First-principles data

r2SCAN with HSE06 band edges gives tetragonal ordered Mg0.75Cd0.125Zn0.125O (P4/mmm) a p-type Fermi-level pinning energy relative to the valence band maximum of -0.76 eV and an n-type doping limit below the CBM of 1.15 eV. HSE predicts that orthorhombic Ba2BiSbS5 (Cmc2_1) has a calculated E_g^dir of 1.34 eV, a calculated E_g^SOC of 0.26 eV and a calculated direct gap E_g,dir with spin-orbit coupling included of 1.19 eV. r²SCAN predicts that hexagonal SmPd2Al3 (P6/mmm) has a principal component of the electric field gradient at the palladium site of -1.73 ×10²¹ V/m², a palladium electric field gradient (EFG) asymmetry parameter of 0.00, a modulus of the palladium nuclear quadrupole coupling e²Qq/h of 27.6 MHz, a highest-frequency Pd NQR line of 8.27 MHz, a principal component of the electric field gradient at the aluminum site of -1.92 ×10²¹ V/m² and an aluminum electric field gradient (EFG) asymmetry parameter of 0.46. r²SCAN predicts that cubic ZrCuAuIn (F-43m) has a Zr 4d PDOS at E_F (states/eV/Zr atom) of 0.75, a Cu 3d PDOS at E_F (states/eV/Cu atom) of 0.045, an Au 5d PDOS at E_F (states/eV/Au atom) of 0.10, an In 5s PDOS at E_F (states/eV/In atom) of 0.015 and an In 5p PDOS at E_F (states/eV/In atom) of 0.21. GGA-PBEsol gives HfO2 (P42/nmc) (-2.4% biaxial strain in the (001) plane) (remark: without LO-TO splitting) a top zone-centre optical mode of 725 cm-1. In experiments on unstrained HfO2 (P21/c), the highest zone-centre phonon is 773 cm⁻¹ (Raman scattering). r2SCAN+rVV10 gives the Hf5Te4(110)/CsAgO(110) interface (remark: this method failed a lab check: work of separation) a work of interfacial separation of 0.875 J/m². r²SCAN gives YAgHfS4 (Imma) a phonon frequency ω of the mode with the highest Raman intensity of 349 cm-1, an area percentage of the strongest Raman peak of 26, a Raman efficiency dS/dΩ of the most intense line of 1200 ×10⁻⁹ per cm per sr, a summed Raman efficiency ΣS_i (all peaks) of 4800 ×10⁻⁹ per cm per sr and a mean ε_∞ of 6.88. GGA-PBEsol predicts that monoclinic Co2CuPtNi2Si6 (Pc) (periodic 2/2 multilayer) has an electronic DOS in a window of about ±0.4 eV centered on the Fermi energy of 0.475 states/eV per atom. r2SCAN+rVV10 gives monoclinic La6CP2S3 (C2/m) an average Bader volume per La atom of 22.2 Å3, an average Bader volume per C atom of 23.0 Å3, an average Bader volume per P atom of 30.7 Å3 and an average Bader volume per S atom of 29.4 Å3. r2SCAN+rVV10 gives the In(101)/Ta2AlC(0001) interface a work of interfacial separation of 3.24 J/m², a minimum distance across the interface d_min of 2.93 Å and a ΔΦ (In relative to Ta2AlC) of -1.19 eV. r²SCAN gives monoclinic Na4EuGe2S6 (C2) a calculated band gap of 0.78 eV. Measurements on Na4EuGe2S6 (monoclinic) find a band gap of 2.15 eV. HSE predicts that monoclinic In7Ga16ReN24 (Pm) has a ρ_calc of 6.75 g/cm^3 and a signed distance to the hull of all other phases (positive above) of 118 meV atom⁻¹.